With hybrid DFT (HSE06), we obtain for trigonal europium tantalum oxide Eu₅Ta₄O₁₅ (#164) a computed band gap of 1.22 eV. With r2SCAN+rVV10, we obtain for orthorhombic calcium cobalt silicide Ca₂CoSi (#42) a quadrupole coupling size (Co) of 28.1 MHz, a highest NQR line (Co) of 5.84 MHz, a field gradient Vzz (Si) of 4.40 ×10²¹ V/m² and a field gradient's asymmetry (Si) of 0.02. With r2SCAN+U, we obtain for monoclinic sodium iron vanadium oxide NaFeV₂O₇ (#5) an energy above hull of 1 meV/atom and a density of 3.47 g/cm³. Calculations on cubic lead magnesium rhenium oxide Pb₂MgReO₆ (#225) with hybrid DFT (HSE06) yield a computed gap of one spin of 2.98 eV. Calculations on cubic Mg-Zr-Ir-In compound MgZrIrIn (#216) with DFT (r2SCAN) yield a volume of 17.9 Å³ per atom. Calculations on tetragonal Mn-Ni-Ag compound Mn₃Ni₁₂Ag (#123) with DFT (r2SCAN) yield a volume of 11.4 Å³ per atom. With hybrid DFT (HSE06), we obtain for Eu2AmTaO6 (P21/c) a computed least direct gap of 1.21 eV. Calculations on monoclinic Sn₃Si₄C₃ (#8) with AM05 yield a formation energy of 0.36 eV per atom. Calculations on monoclinic RbCrP₂Se₅S₂ (#5) with r2SCAN+rVV10 yield a mean Bader basin volume (Rb) of 29.3 Å³, a mean Bader basin volume (Cr) of 10.6 Å³, a mean Bader basin volume (P) of 13.6 Å³, a mean Bader basin volume (Se) of 32.0 Å³ and a mean Bader basin volume (S) of 30.3 Å³. Calculations on monoclinic lanthanum bismuth oxide LaBiO₄ (#13) with DFT (r2SCAN) yield a formation energy of -2.16 eV per atom. With DFT (r2SCAN), we obtain for orthorhombic strontium palladium scandium selenide SrPdScSe₃ (#63) a states at the Fermi level of 0.53 per eV per atom. Calculations on trigonal ordered Cd₀.₅Zn₀.₅Te (#156) (at 300 K) with r2SCAN+rVV10 yield a median free path (heat carriers) of 59 nm, a median speed (heat carriers) of 1.6 km/s and a median lifetime (heat carriers) of 35 ps. Calculations on monoclinic Cd₅ZnS₂Te₄ (#8) (+3% biaxial strain in the (001) plane, other dimensions held) with hybrid DFT (HSE06) yield a computed band gap of 1.22 eV. With r2SCAN + SOC, we obtain for hole transport in orthorhombic Ag₂HgSiO₄ (#42) (remark: The undoped crystal's own electrons and holes change the coefficient by 10 μV/K or more up to 10²⁰ per cm³ at 300 K, up to 10²¹ at 600 K and up to 10²¹ at 900 K, and the second set's often at heavier doping and lower temperature too. Those values, of which some even have their sign reversed, hang on the gap, and on giving electrons and holes the same relaxation time. r2SCAN usually makes a gap too narrow. HSE06 gives these bands a gap of 1.09 eV) a Seebeck coefficient at 600 K (doping 1e+18 per cm³) of -84 μV/K, a Seebeck coefficient at 600 K (doping 1e+19 per cm³) of -77 μV/K, a Seebeck coefficient at 600 K (doping 1e+20 per cm³) of 25 μV/K and a Seebeck coefficient at 600 K (doping 1e+21 per cm³) of 166 μV/K. Calculations on β-MgMoO₄(110) surface (#12) with DFT (r2SCAN) yield a surface semilocal electron affinity of 2.98 eV and a surface semilocal ionisation energy of 7.27 eV. With r2SCAN+rVV10, we obtain for monoclinic HfZr₄Ti₂TcSe₁₆ (#12) a volume of 24.3 Å³ per atom. Calculations on Ho on Na's site in Cs2NaErCl6 (Fm-3m) (in the growth that favours it most) with r2SCAN+rVV10 with HSE06 band edges yield a formation energy with Fermi level in mid gap of -1.95 eV. Calculations on monoclinic C₁₂H₁₂NO₂P (#4) with r2SCAN+rVV10 yield an electron mass (along b) of 3.7 m_e, an electron mass (at 11° from the normal to the bc plane) of 6.9 m_e and an electron mass (at 11° from c) of 30 m_e. Calculations on V5WRu4 (P4/mmm) with DFT (r2SCAN) yield a permittivity at 633 nm (ε1) of 5.7 and a permittivity at 633 nm (ε2) of 34. Calculations on monoclinic barium ytterbium molybdenum oxide BaYb₂Mo₄O₁₆ (#15) with DFT (r2SCAN) yield an electrons per atom (filled shells, Ba 5p) of 5.9, a band centre from the valence band top (filled shells, Ba 5p) of -9.83 eV, an electrons per atom (filled shells, Yb 5d) of 1.1, a band centre from the valence band top (filled shells, Yb 5d) of -3.30 eV, an electrons per atom (filled shells, Yb 4f) of 13 and a band centre from the valence band top (filled shells, Yb 4f) of -1.46 eV. Calculations on orthorhombic Y-Zn-Ga compound Y₃Zn₃Ga (#44) with DFT (r2SCAN) yield an elastic constant (C44) of 54.8 GPa, an elastic constant (C55) of 40.8 GPa and an elastic constant (C66) of 56.3 GPa. Calculations on trigonal copper indium aluminum oxide Cu₆In₅AlO₁₂ (#162) (temperature: 300, grain: 50) with r2SCAN+U yield a lattice thermal conductivity in its best direction at 300 K by the Boltzmann equation in r2SCAN+U of 16.18 W/(m K), a mean lattice thermal conductivity with one isotope of each element at 300 K by the Boltzmann equation in r2SCAN+U of 15.63 W/(m K), a share of the heat-carrying phonons' scattering that is by four-phonon collisions at 300 K by the Boltzmann equation in r2SCAN+U of 16.3 %, a free path beyond which half of the heat is carried at 300 K by the Boltzmann equation in r2SCAN+U of 148.4 nm, a lattice thermal conductivity along a at 300 K by the Boltzmann equation in r2SCAN+U of 16.18 W/(m K) and a lattice thermal conductivity along b at 300 K by the Boltzmann equation in r2SCAN+U of 16.18 W/(m K). Calculations on tetragonal Ti-Pd-Ag compound Ti₂Pd₃Ag (#123) with DFT (r2SCAN) yield a plasma frequency of 3.92 eV, a rms Fermi velocity of 3.22 ×10⁵ m/s, a resistivity times mean free path of 11.5 ×10⁻¹⁶ Ω m², a lowest plasma frequency of 3.52 eV, a highest plasma frequency of 4.10 eV and a resistivity times mean free path along best axis of 10.6 ×10⁻¹⁶ Ω m². Calculations on Ir(111) on a baddeleyite-type HfO₂(−111) substrate with r2SCAN+rVV10 yield a spacing of 1.91 Å. Calculations on Mg on Y's site in LuY3O6 (C2) (site 4c at 0.0 0.28 0.25) with r2SCAN with HSE06 band edges yield a unpaired electrons (charge +1) of 0.00, a unpaired electrons (charge 0) of 1 and a unpaired electrons (charge -1) of 0.00. Calculations on hexagonal molybdenum gallium carbide Mo₂Ga₂C (#194) with DFT (r2SCAN) yield a bulk modulus of 166 GPa. Experimentally, it has a bulk modulus of 139 GPa (synchrotron X-ray diffraction in a diamond anvil cell). Calculations on trigonal Pb₃Ge₃S₂Se₄ (#164) with OFR2 yield a volume of 24.1 Å³ per atom. With DFT (PBEsol), we obtain for In4GaAs5 (Imm2) a volume of 27.0 Å³ per atom. Calculations on a neutral nickel monovacancy (VNi) (next to 6 Cu, 2 Ni and 4 Sn) in orthorhombic Ni-Cu-Sn compound Ni₃Cu₃Sn₂ (#47) (32-atom cell) with rev-vdW-DF2 yield a density of states within about 0.4 eV of the Fermi level of 0.504 states/eV per atom. With r2SCAN+rVV10, we obtain for orthorhombic GeSe(100) deposited on orthorhombic GeS(100) a work of separation of 0.544 J/m², a shortest distance across of 3.44 Å and an interface dipole of -0.0471 eV. With DFT (r2SCAN), we obtain for orthorhombic Ti-Fe-Ga compound TiFe₄Ga₃ (#47) an interband ε2 (3 eV) of 14 and an interband ε2 (5 eV) of 9.4. Calculations on tetragonal strontium magnesium indium germanide SrMg₂InGe (#107) with PET-OMat-S (machine-learned potential) yield a bulk modulus of 38 GPa.